Simulation summary

1. rubidium cadmium trichloride (space group P4/mmm): r2SCAN, of the electrons alone, at long wavelengths refractive index 1.764, birefringence 0.051 [experimental value: RbCdCl3 (Pnma): refractive index 1.694 (powder, at 589 nm, least principal value, grain immersion in white light)]
2. TiIn₁₂N₂ (space group P3̄m1): r2SCAN+rVV10 volume 22.1 Å³ per atom
3. CaMgZr2N4 (space group R3m): r2SCAN density 4.82 g/cm³, energy above competing phases 78 meV/atom, cohesive energy 5.90 eV/atom
4. EuW₂B₆ (space group Immm): PBE density 10.19 g/cm³, energy above competing phases 21 meV/atom, cohesive energy 6.66 eV/atom, states at Fermi level 0.36 per eV per atom
5. TiNbCo₆ (space group P6̄m2): MACE-MPA-0 (machine-learned potential) (remark: without LO-TO splitting) highest zone-center phonon frequency 248 cm⁻¹
6. B27 titanium monosilicide: PBEsol volume 14.5 Å³ per atom
7. RuOsB₂ (space group P6̄m2): r2SCAN volume 10.2 Å³ per atom
8. zinc-blende AlAs (space group F-43m), at 8 GPa: PBEsol on HSE06 bands + spin-orbit coupling electron mobility at 300 K (mean over directions) 600.0 cm²/(V s), hole mobility at 300 K (mean over directions) 209.0 cm²/(V s) [experimental value: AlAs (cubic, F-43m) at ambient pressure: electron mobility 180 cm²/(V s) (300 K); AlAs (zincblende, F-43m) at ambient pressure: hole mobility 200 cm²/(V s) (300 K, intrinsic)]
9. TlBi₂O₄Br (space group P4/nmm): HSE06 computed band gap 0.00 eV
10. titanium(III) oxybromide (space group Pmmn), sheet, 2-layer: rev-vdW-DF2 (remark: doubtful) cleavage energy 0.23 J/m²
11. LiBaSb (space group P6̄m2): r2SCAN density 4.57 g/cm³, energy above competing phases 54 meV/atom, cohesive energy 3.14 eV/atom
12. GeSi₃ (space group P4̄m2), ε_biax = +1.2% in the (110) plane: PBE0 computed band gap 1.64 eV